First-principles data

ordered Mg0.25Zn0.75Se [I-42m, tetragonal], Zn-on-Se antisite defect by DD-RSH-CAM → transition level above valence band (+2/+1) 2.06 eV, transition level below conduction band (+2/+1) 1.32 eV, transition level above valence band (+1/0) 2.21 eV, transition level below conduction band (+1/0) 1.17 eV, transition level above valence band (0/-1) 3.08 eV, transition level below conduction band (0/-1) 0.30 eV
Rb2InNpBr6 [P21/c] by r2SCAN+U → energy above hull 32 meV/atom, density 4.22 g/cm³
LiCu4Mg5(SO4)5F5 [P-1] by DFT-r2SCAN → computed band gap 2.64 eV
Zn3Al2Te6 [R3, rhombohedral] by r2SCAN+rVV10 → mean on site force constant (Zn) 87 N/m, mean on site force constant (Al) 133 N/m, mean on site force constant (Te) 117 N/m
Nb2RhAl3 [P6_3/mmc, hexagonal], (10-11) facet, 2 Al termination above Rh and, on the other side, Nb termination above NbAl by DFT-r2SCAN → mean surface energy 2.39 J/m², mean tensile surface stress averaged over directions 2.3 N/m
a-(SiO2)0.684(Al2O3)0.158(B2O3)0.158 by DFT-r2SCAN (remark: a learned potential made the glass) → static dielectric constant 4.324
Zr6NO [R-3, rhombohedral], neutral missing O atom, 32-atom supercell, referenced to the pure elements by DFT-PBEsol → formation energy 6.00 eV
Y(SeO3)F [P21/m], interstitial F by r2SCAN with HSE06 band edges → transition level above valence band (0/-1) 1.27 eV, transition level below conduction band (0/-1) 4.23 eV
CaWO4 [I41/a] by DFT-r2SCAN → volume 13.0 Å³/atom; vs observed: volume = 13.03 Å³/atom (diffraction)
Bi2MgHfO6 [R3, rhombohedral] by DFT-r2SCAN → hole mass (in the ab plane) 2.3 m_e, hole mass (along c) 11 m_e
LaMgZn2 [Amm2, orthorhombic] by MACE-MPA-0 (machine-learned potential) (remark: doubtful: it relaxed to a cell whose proportions differ from the given one's by over 8%) → lowest optical phonon at the zone centre (negative if imaginary) 82.09 cm⁻¹
ordered In0.375Al0.625P [R3m, rhombohedral] by WC → computed widest gap near the Fermi level 1.117 eV, computed gap between filled and empty levels 1.117 eV
Ti3Si [P4_2/n, tetragonal], (001) facet, Si (out of TiSi) termination above Ti (out of TiSi) and Ti by DFT-r2SCAN → work function 4.32 eV
Mg2ZnN2 [I4/mmm, tetragonal], missing N atom by r2SCAN with HSE06 band edges (remark: further charges may be stable) → unpaired electrons (charge +2) 1, unpaired electrons (charge +1) 0.00
ordered Cs0.5Rb0.5TlF2 [P2/m, monoclinic] by DFT-r2SCAN → electron density of states mass 0.53 m_e, effective density of conduction states at 300 K 9.7e+18 per cm³, distance to the next conduction band 0.18 eV, hole mass 3.3 m_e, hole density of states mass 4.2 m_e, effective density of valence states at 300 K 2.1e+20 per cm³
AgZn2GaTe4 [I-42m, tetragonal] by N12 → formation energy -0.32 eV/atom
Sc2PdCuAl4 [Amm2, orthorhombic] by DFT-r2SCAN → electron-phonon coupling constant λ 0.211, electrons' mean free path at 300 K 11.81 nm
Co5Al4 [I4/mmm, tetragonal], double counting: fixed, bands: pbesol, kelvin: 600 by PBEsol+DMFT at 600 K with a fixed double counting, paramagnetic → paramagnet's gap by DMFT 0.0 eV, mass enhancement by DMFT 2.23, electronic heat capacity coefficient γ by DMFT, per formula unit 52.2 mJ/(mol K²), paramagnet's largest lasting local moment along one axis by DMFT 0.72 μB, largest instantaneous local moment along one axis by DMFT 1.52 μB
Ce4TiO4Se4 [C2/m, monoclinic] by DFT-r2SCAN → formation energy -2.93 eV/atom
tetragonal Cu2ZnGeS4(001) with a monoclinic Ni3Sn4(100) overlayer by r2SCAN+rVV10 → shortest distance across 2.13 Å
RbCdFe2Br8 [C2/m, monoclinic] by DFT-HSE06 → sizes of the largest moments within atomic spheres (Fe) 3.95 μB, sizes of the largest moments within atomic spheres (Br) 0.16 μB
BaNi2Si [Pmmn, orthorhombic] by DFT-r2SCAN → plasma energy (a) 4.3 eV, plasma energy (b) 4.4 eV, plasma energy (c) 1.4 eV
C13H11BrN2O3S [P2_1, monoclinic] by DFT-HSE06 → computed band gap 2.95 eV
Cs2RbLaBr6 [P21/c] by r2SCAN+rVV10 → nearest neighbours (La–Br) 2.92 Å, nearest neighbours (Rb–Br) 3.29 Å, nearest neighbours (Cs–Br) 3.59 Å
Tl2PaBr4F2 [C2/m, monoclinic] by r2SCAN+rVV10 → mean electron effective mass 9.40 m_e
Hf6Co4Cu5Au [Amm2, orthorhombic] by DFT-r2SCAN → volume 15.5 Å³/atom
PdSb2O6 [P4_2/mnm, tetragonal] by DFT-r2SCAN → formation energy -1.23 eV/atom
LiSrCuCl3F3 [P1, triclinic] by DFT-r2SCAN (remark: not the ground state) → highest zone-centre vibration of the computed cell 441.2 cm⁻¹, largest spin moment on one atom 1.008 μB
NaCoAsO4 [R-3, rhombohedral] by r2SCAN+U → site moments (Co) 2.62 μB
InAl2BSb4 [Amm2] by DFT-r2SCAN (remark: metallic, and in good metals electrons carry most of the heat; the lattice part leaves out scattering by electrons, so may be too high) → lowest optical phonon at the zone centre (negative if imaginary) 31.42 cm⁻¹, mean lattice thermal conductivity at 300 K 12.90 W/(m K), mean lattice thermal conductivity at 300 K with a single isotope of each element 13.13 W/(m K)
Rb2Co3S4 [Ibam, orthorhombic] by DFT-r2SCAN → mean phonon frequency (Rb) 73 cm-1, mean phonon frequency (Co) 170 cm-1, mean phonon frequency (S) 233 cm-1
Ce3Th3O11 [Pm, monoclinic] by r2SCAN+U → mean Bader basin volume (Ce) 17.8 Å³, mean Bader basin volume (Th) 17.3 Å³, mean Bader basin volume (O) 14.1 Å³